Calculated properties

[r²SCAN] Fe5Co2 (R-3m), (21-37) surface: work function φ = 4.2 eV
[r²SCAN] Sr6Y2Al4O15 (C2), at 300 K: κph ∥ a = 1.2 W/m·K, b-direction phonon thermal conductivity kph = 1.0 W/m·K, LTC along the c-axis = 1.1 W/m·K
[r²SCAN0] RbSc(SeO3)2 (P63mc, no. 186): computed band gap Eg = 7.1 eV; vs measured: optical gap 4.9 eV (298 K, UV-vis diffuse reflectance)
[LDA] TiAg4Cu5 (P3m1, no. 156): density of electronic states g(E) within roughly 0.2 eV on either side of the Fermi level = 0.410 states/eV per atom
[r²SCAN] Hf2V2C3 (C2/m): incompressibility = 215 GPa
[r²SCAN] Mn2In (Cmcm) (remark: not the ground state; doubtful: it relaxed to a cell whose proportions differ from the given one's by over 8%): minimum optical phonon frequency ω_min at the Γ point (imaginary modes negative) = 34.67 cm-1
[r²SCAN] RaTi2O5(010) slab (C2, no. 5): E_surf = 0.9 J m-2
[r²SCAN] Sc2ZrCo (Cmcm, no. 63) (remark: metallic, and in good metals electrons carry most of the heat): bulk-to-shear modulus ratio = 2.58, longitudinal acoustic velocity = 4.90 km/s, shear sound velocity = 2.48 km/s, average sound speed v_avg = 2.78 km/s, Debye characteristic temperature = 304 K, κL,min = 0.74 W/m·K
[r²SCAN] Ti4NbC3N2 (R-3m, no. 166): E_form = -1.3 eV/atom
[r²SCAN+rVV10] IrP2O5 (P1, no. 1): volume per atom = 12 A^3/atom
[r²SCAN+U+rVV10] KMn2SnBr8 (P-3, no. 147): size of the spin moment per manganese atom with spin-orbit interaction included = 4.33 μB, size of the spin moment per tin atom with spin-orbit interaction included = 0.20 μB, net spin moment μS from a spin-orbit calculation = 9.01 μB per formula unit
[r²SCAN+rVV10] (N2H5)(N5) (P21/c): electron effective mass mn* (density of states) = 2.6 m0, Nc at 300 K = 1.1e+20 cm⁻³, energy offset of the second conduction band from the first = 0.08 eV, hole effective mass = 7.6 m0, density-of-states mass md* for holes = 10 m0, effective density of states for holes at T = 300 K = 8e+20 cm⁻³
[r²SCAN+rVV10] CsNb3SBr7 (P21/c, no. 14): volume per atom = 27 A^3/atom
[r²SCAN+U] LiGd2MoO6 (C2/m, no. 12): magnitude of CQ(Gd) = 434 MHz, highest nuclear quadrupole resonance frequency of gadolinium = 224 MHz, EFG tensor eigenvalue Vzz for Mo = -4.62 ×10²¹ V/m², Mo-site field-gradient asymmetry parameter = 0.80, magnitude of CQ(Mo) = 2.46 MHz, highest nuclear quadrupole resonance frequency of molybdenum = 0.672 MHz
[r²SCAN] Ni5Cu2Al (I4/mmm, no. 139): unscreened plasma frequency = 4.47 eV, Fermi-surface rms average of vF = 4.01 ×10⁵ m/s, product of resistivity and mean free path = 11.6 ×10⁻¹⁶ Ω m², smallest intraband plasma frequency = 4.44 eV, largest principal plasma frequency = 4.53 eV, electrical resistivity times electron mean free path (ρ·λ) for transport along the best axis = 11.3 ×10⁻¹⁶ Ω m²
[PBEsol] CoPtNi (P3m1, no. 156): volume per atom = 12 A^3/atom
[r²SCAN+U+rVV10] rubidium tetrachloroferrate(III) (Pnma, no. 62): electron effective mass mn* (density of states) = 27 m0, Nc at 300 K = 3.5e+21 cm⁻³, splitting between the lowest CB and the next like-spin CB = 0.00 eV, hole effective mass = 2.2 m0, density-of-states mass md* for holes = 4.7 m0, effective density of states for holes at T = 300 K = 2.5e+20 cm⁻³
[r²SCAN+rVV10] thallium vanadium sulfide (I-43m, no. 217): bulk-to-shear modulus ratio = 3.47, longitudinal acoustic velocity = 2.58 km/s, shear sound velocity = 1.18 km/s, average sound speed v_avg = 1.33 km/s, Debye characteristic temperature = 133 K, κL,min = 0.31 W/m·K
[r²SCAN+rVV10 shifted to the HSE06 gap] Ba5Cd2Sb4O2 (C2/m, no. 12): computed absorption onset energy minus bandgap = 0.07 eV, direct absorption edge (α = 10 μm⁻¹) = 2.01 eV, direct absorption coefficient at 589 nm = 12 per μm, photovoltaic efficiency limit of a 0.5 μm film from direct optical transitions = 8.1 %
[PBEsol] YScOS2 (P4/nmm): volume per atom = 18 A^3/atom
[r²SCAN] Zr2SiSb3 (P-4m2): DOS at EF with SOC = 0.27 per eV per atom
[r²SCAN] HfZrIr (Pnma, no. 62): absorption cross section per unit volume of a small sphere in water from 400 to 700 nm = 13 μm²/μm³, absorption cross section per unit volume of a small sphere in water from 700 to 1350 nm = 5.0 μm²/μm³
[rVV10] V4I3Br5 (Cm, no. 8) (remark: not the ground state): E_form = -1.0 eV/atom
[HSE06] ScZrZn2 (P4/mmm), (110) surface, 11.5 Å film: work function φ = 3.9 eV
[HSE06] Ag2HgSiTe2Se2 (C2, no. 5): computed direct gap Eg^dir = 1.24 eV, computed band gap including spin-orbit coupling = 1.08 eV, calculated density = 6.15 g/cm3, formation energy ΔEcp relative to the most competing phases = 52 meV per atom
[r²SCAN+U] AgFeCr2O8 (P-3m1): Fe atomic magnetic moment μ(Fe) = 4.00 μB, Cr atomic magnetic moment μ(Cr) = 0.06 μB
[r²SCAN50] C26H10N4 (P-1, no. 2), at 4 gigapascals (remark: doubtful: the k-mesh, or the interpolation on it, may be too coarse): computed band gap Eg = 2.3 eV
[r²SCAN] SrAg2O4 (I41/a): Froehlich coupling parameter of the electron polaron = 1.51, e⁻ polaron binding energy = 65 meV, electron effective mass including polaronic renormalisation = 3.3 m0, ⟨ħω_LO⟩ = 42 meV
[r²SCAN+U] Rb3Mn2F7 (I4/mmm, no. 139): mean net atomic charge of Rb from Bader analysis = 0.90 e, mean net atomic charge of Mn from Bader analysis = 1.64 e, mean net atomic charge of F from Bader analysis = -0.85 e
[r²SCAN] Rb2CdNpO6 (Fm-3m): net spin moment μS from a spin-orbit calculation = 0.32 μB per formula unit
[PBEsol+DMFT] Ti3Au (P4/mmm), -1% biaxial strain in the (001) plane: largest lasting magnetic moment of any d shell in the paramagnetic regime = 0.223 μB, maximum equal-time d-shell moment = 1.686 μB, quasiparticle mass enhancement 1/Z = 1.220
[HSE06] Ni6OF11 (Cm, no. 8): computed band gap Eg = 2.9 eV